First-principles data

HfTa(PO4)3 [R3c] by r²SCAN → average Hf vibrational frequency ωav 168 cm^-1, average Ta vibrational frequency ωav 189 cm^-1, average P vibrational frequency ωav 663 cm^-1, average O vibrational frequency ωav 514 cm^-1
VPt [P4/mmm, no. 123], +1.5% (100) biaxial strain by PET-OMat-S (machine-learned potential) → mean atomic volume 15 Å³ per atom [experimental value: unstrained VPt (P4/mmm): volume 14.08 Å³/atom (diffraction)]
PbHgS2 [Pmn2_1, no. 31], pressurized to 1 GPa by r²SCAN → lowest optical phonon frequency at Γ (imaginary shown as negative) 12.40 cm^-1
La2NpO6 [C2/m, no. 12] by HSE → theoretical direct band gap 2.43 eV